Calculated properties

tetragonal MgTi2Co3 (space group P4/mmm, #123); r2SCAN; lattice parameter a: 2.975 Å; lattice constant c: 9.141 Å; ρ: 6.094 g/cc; average nearest-neighbor distance ⟨dNN⟩: 2.538 Å; Mg–neighbour distance averaged over the 14 closest atoms: 2.843 Å
Ba2Nb5O9 (space group P4/mmm), Fe substituting for Nb (4-fold site), 1 in 10; r2SCAN; lattice parameter a: 4.156 Å; lattice constant c: 12.21 Å; doped-site bond distance d_avg, averaged over the 4 nearest neighbours: 2.072 Å; per-atom volume change ΔV/V0: -1.403 %
tetragonal CoPd3 (space group I4/mmm, #139); PBEsol; lattice parameter a: 3.789 Å; lattice constant c: 7.643 Å; ρ: 11.45 g/cc; average nearest-neighbor distance ⟨dNN⟩: 2.679 Å; smallest interatomic separation: 2.679 Å
orthorhombic La2GaTe (space group Cmcm, #63), substitutional Al impurity at the Ga site (Al_{Ga}), 1-in-8 replacement; r2SCAN; lattice parameter a: 4.667 Å; b-axis lattice constant: 24.53 Å; lattice constant c: 4.429 Å; doped-site bond distance d_avg, averaged over the 2 nearest neighbours: 2.767 Å; per-atom volume change ΔV/V0: 0.323 %
rhombohedral MnZn3Te4 (space group R3m, #160), parallel spins; PBEsol; lattice parameter a: 8.633 Å; lattice constant c: 10.57 Å; ρ: 5.558 g/cc; average nearest-neighbor distance ⟨dNN⟩: 2.639 Å
BaPtSi3 (space group I4mm); r2SCAN; lattice parameter a: 4.428 Å; lattice constant c: 10.05 Å; ρ: 7.019 g/cc; average nearest-neighbor distance ⟨dNN⟩: 2.653 Å [measured: a = 4.408, c = 10.017 Å (single crystal, single-crystal X-ray diffraction)]
VNbWP3 (space group R3); r2SCAN; lattice parameter a: 5.615 Å; lattice constant c: 9.626 Å; ρ: 7.972 g/cc; average nearest-neighbor distance ⟨dNN⟩: 2.446 Å; W–neighbour distance averaged over the 6 closest atoms: 2.467 Å
tetragonal RuNiCuAl2 (space group I4mm, #107), +1.2% strain applied along the [110] axis; r2SCAN; lattice parameter a: 2.978 Å; lattice constant c: 14.06 Å; ρ: 7.385 g/cc; average nearest-neighbor distance ⟨dNN⟩: 2.507 Å; minimum first-shell coordination distance d_min of Ni: 2.488 Å; longest Ni–neighbour distance in the first coordination sphere: 2.978 Å